First-principles data

| Crystal | Symmetry | System | Functional | Result | expt. |
|---|---|---|---|---|---|
| Ba2ZnSc(BO3)3 | P-1 | conduction-band electrons | r2SCAN with spin–orbit coupling | S (300 K, doping 1e+18 cm⁻³) -445 uV/K; S (300 K, doping 1e+19 cm⁻³) -252 uV/K; S (300 K, doping 1e+20 cm⁻³) -91 uV/K; S (300 K, doping 1e+21 cm⁻³) -8 uV/K | - |
| antiperovskite Mn4N | Pm-3m | under 12 GPa | r2SCAN | DOS near E_F (about ±0.2 eV) 0.765 states/eV per atom; DOS spin polarization near E_F 9.10 %; highest spin magnetic moment among all atomic sites 3.789 μ_B | Mn4N (perovskite type, Pm-3m) at ambient pressure: ordered moment = 0.9 μB (for Mn, Mn(f) site, antiparallel to Mn(e)) |
| KH(100) [Fm-3m]/GaAs(100) [F-43m] | - | - | r2SCAN+rVV10 | ideal work of separation 0.721 J m⁻²; minimum interfacial distance 1.76 Å; dipole potential step across the interface -2.51 eV | - |
| monoclinic AlGaO3 | - | - | HSE06+BSE | n(589 nm) with excitonic effects 1.832 | - |
| B2O3-II | - | - | AFQMC on the volume (with the RPA's size correction) | B_0 (AFQMC) 173 GPa; AFQMC atomic volume 7.39 Å3/atom; relative AFQMC correction to the equilibrium volume -0.8 % | bulk modulus = 169.9 GPa (XRD equation of state); B2O3 (P3121): volume = 9.05 Å³/atom (diffraction) |
| BaC4O4 | I4/mcm | at 300 K | r2SCAN | κ_L along a 3.0 W m-1 K-1; κ_L along b 3.0 W m-1 K-1; κ_lat (c axis) 4.5 W m-1 K-1 | - |
| Cs3AgCu2Cl8 | C2/m | - | r2SCAN+U+rVV10 | energy above the convex hull 42 meV/atom; density ρ 3.70 g/cm³ | - |
| Sr4YIn5 | P4/mmm | - | r2SCAN | 11 component of the elastic stiffness tensor in Voigt notation 48.3 GPa; 12 component of the elastic stiffness tensor in Voigt notation 30.8 GPa; 13 component of the elastic stiffness tensor in Voigt notation 27.6 GPa; 33 component of the elastic stiffness tensor in Voigt notation 49.3 GPa; 44 component of the elastic stiffness tensor in Voigt notation 33.6 GPa; 66 component of the elastic stiffness tensor in Voigt notation 35.1 GPa | - |
| Li6Np2O7 | P-1 | - | r2SCAN | b-axis electron effective mass 5.0 m₀ | - |
| TaSn3SSe7 | Pm | nanosheet, 1 ML | BEEF-vdW | formation enthalpy -0.4 eV per atom | - |
| Ca2FeNbO6 | P21/c | at 300 K | r2SCAN+U | κ_L ∥ a (within one 100 nm grain) 4.0 W m-1 K-1; grain-interior phonon thermal conductivity parallel to b at 100 nm grain size 3.7 W m-1 K-1; κ_L along c in a single 100 nm grain 4.0 W m-1 K-1 | - |
| CaZrGe2O7 | C2 | - | r2SCAN | average volume of calcium atoms by Bader partitioning 12.3 Å3; average volume of zirconium atoms by Bader partitioning 10.4 Å3; average volume of germanium atoms by Bader partitioning 7.7 Å3; average volume of oxygen atoms by Bader partitioning 15.7 Å3 | - |
| ErMoO4Cl | C2/m | - | r2SCAN | G 21.2 GPa; Young's modulus 58.6 GPa; Poisson's ratio σ 0.38; density ρ 5.11 g/cm³; bulk modulus (K) 82.3 GPa; universal elastic anisotropy index 13 | - |
| Ca2YAuO6 | Fm-3m | - | LDA | calculated VBM–CBM gap 2.2 eV | - |
| C14H12Br2HgN2O4 | C2/c | - | r2SCAN+rVV10 | 2p-projected electron count per N site in the occupied bands 3.6; band center ε_2p − E_VBM of occupied N states -3.87 eV; 1s-projected electron count per H site in the occupied bands 0.7; band center ε_1s − E_VBM of occupied H states -5.36 eV; 5d-projected electron count per Hg site in the occupied bands 9.9; band center ε_5d − E_VBM of occupied Hg states -5.12 eV | - |
| MgHg2Be2Te5 | R3m | at 4 GPa | PBEsol | electron band mass 0.10 m₀ | - |